Simulation summary

Crystal  Symmetry  System  Method  Remark  Result  measured
Cs$_2$UHfS$_6$  R-3m  -  r2SCAN+rVV10  -  hafnium electric field gradient (V$_{zz}$) -3.71 ×10²¹ V/m²; Hf quadrupolar asymmetry parameter η$_Q$ 0.00; abs(C$_Q$) for Hf 302 MHz; highest NQR transition frequency for Hf 64.7 MHz  -
RbKSb2O4  C2  -  r2SCAN shifted to the HSE06 gap  -  index of refraction along b at a wavelength of 589 nm 1.86; refractive index n for 589 nm light polarised nearly normal to the b–c plane 1.94; principal index of refraction at λ = 589 nm with vibration direction 9° from c 2.04  -
BaP  Pbca  at 300 K  r2SCAN+rVV10  -  phonon thermal conductivity (κ$_{ph}$) 2.4 W/(m·K); k$_L$ (no isotope scattering) 2.4 W/(m·K); phonon thermal conductivity κ$_{ph}$ in grains of size 100 nm 1.7 W/(m·K); lattice thermal diffusivity 2.0 mm²/s; isochoric heat capacity per unit volume 1.21 MJ/(m³ K); C$_v$-weighted anharmonic phonon linewidth as % of frequency 1.9  -
YAuO$_2$  R-3m  -  r2SCAN, without spin-orbit coupling, over all directions  -  electron effective mass 0.44 mₑ  -
AgCdGaTe3  Cm  Pb substituting for Ag, 1 in 6  DFT-HSE06  -  computed largest energy gap near the Fermi level 0.785 eV; computed electronic gap between occupied and empty levels 0.000 eV  -
PtHg$_2$  P4/mmm  -  DFT-r2SCAN  -  shear modulus 29 GPa; elastic modulus 79 GPa  -
GaAlS$_2$  P-6m2  -  r2SCAN+D3(BJ)  -  hole effective mass (harmonic mean over directions) 0.582 mₑ  -
InTe$_2$Se  P2$_1$/m  -  r2SCAN+rVV10  -  density of states at the Fermi level with spin-orbit coupling 0.19 per eV per atom  -
In$_3$Rh–a-HfSiO$_4$ interface  -  -  DFT-r2SCAN  a learned potential made the glass  vacuum work function of the electrode cleaved from the insulator 4.034 eV; unrelaxed W$_{ad}$ 0.347 J m-2  -
Cu2ZrTeSeS  C2/m  -  DFT-r2SCAN  -  effective mass of holes in the b direction 0.11 mₑ; valence-band hole effective mass at an angle of 5° to c 0.57 mₑ; m* of holes at 5° from the normal to (100) 3.6 mₑ  -
PbOsF6  P-1  -  DFT-r2SCAN  -  hole effective mass along a direction 10° from [111] 6.6 mₑ; hole effective mass at 7° from the a axis 20 mₑ  -
C$_6$H$_3$F$_3$  C2/c  -  HSE06+D3  -  computed direct gap E$_g$,dir 5.776 eV  -
Mn4Cr6Si2Te15  P31m  -  r2SCAN+rVV10  -  net magnetization 0.8 μB/atom  -
La3Ni2Sn7  Cmmm  -  DFT-r2SCAN  -  plasma frequency 3.25 eV; rms electron group velocity at E$_F$ 5.47 ×10⁵ m/s; bulk resistivity × electron mean free path 27.5 ×10⁻¹⁶ Ω m²; minimum plasma frequency 2.31 eV; ω$_p$,max 3.98 eV; ρλ along the most favorable axis 18.9 ×10⁻¹⁶ Ω m²  -
monolayer MoS$_2$/NiTe$_2$  -  -  r2SCAN+rVV10  -  work per unit area to rigidly separate the interface 0.301 J m-2; monolayer–substrate separation 3.46 Å; work function Φ of the contact 4.66 eV; vacuum-level shift ΔE$_{vac}$ upon sheet adsorption 0.116 eV  -
TiPo  P63/mmc  -  DFT-r2SCAN  -  lightness in the CIE L*a*b* color space 63; color coordinate a* 0.00; CIELAB yellow-blue coordinate b* 0.00; C* (CIELAB color) 0.00  -
SrZnAsF  P4/nmm  -  r2SCAN + spin-orbit coupling  The undoped crystal's own electrons and holes change the coefficient by 10 μV/K or more up to 10¹⁸ per cm³ at 900 K, and the second set's often at heavier doping and lower temperature too. Those values hang on the gap, and on giving electrons and holes the same relaxation time. r2SCAN usually makes a gap too narrow. HSE06 gives these bands a gap of 1.42 eV  intrinsic Seebeck coefficient along the a axis at 600 K -324 uV/K; intrinsic Seebeck coefficient along the a axis at 900 K -191 uV/K; intrinsic Seebeck coefficient along the c axis at 600 K -857 uV/K; intrinsic Seebeck coefficient along the c axis at 900 K -578 uV/K  -
Ba$_4$In$_3$Sn  Pmm2  -  DFT-r2SCAN  -  stiffness coefficient c$_{44}$ 10.7 GPa; stiffness coefficient c$_{55}$ 12.8 GPa; stiffness coefficient c$_{66}$ 21.5 GPa  -
CuAl(001) on FeAs$_2$(101)  -  -  r2SCAN+rVV10  this method failed a lab check: work of separation  ideal work of separation 2.24 J m-2  -
Ag$_2$Sc$_2$PuS$_6$  C2/m  -  DFT-r2SCAN  -  mean Bader charge on silver atoms 0.48 e; mean Bader charge on scandium atoms 1.88 e; mean Bader charge on plutonium atoms 1.92 e; mean Bader charge on sulfur atoms -1.11 e  -
Cs$_2$Sb$_3$As$_3$Te  P-1  -  r2SCAN+rVV10  -  mean atomic volume 41 Å3/atom  -
Hg3AsS4Cl  P63mc  -  DFT-HSE06  -  computed bandgap 2.3 eV  optical gap = 2.41 eV (taken as an indirect gap, at room temperature, from a Tauc plot of absorption, on a single crystal)
MgGdPd$_4$In$_2$  R-3m  -  MACE-MPA-0 (machine-learned potential)  -  bulk modulus 97 GPa  -
KScGe$_2$Cl$_8$  P-1  -  r2SCAN+rVV10  -  distance between the nearest germanium and chlorine atoms 2.27 Å; distance between the nearest scandium and chlorine atoms 2.42 Å; distance between the nearest potassium and chlorine atoms 3.06 Å  -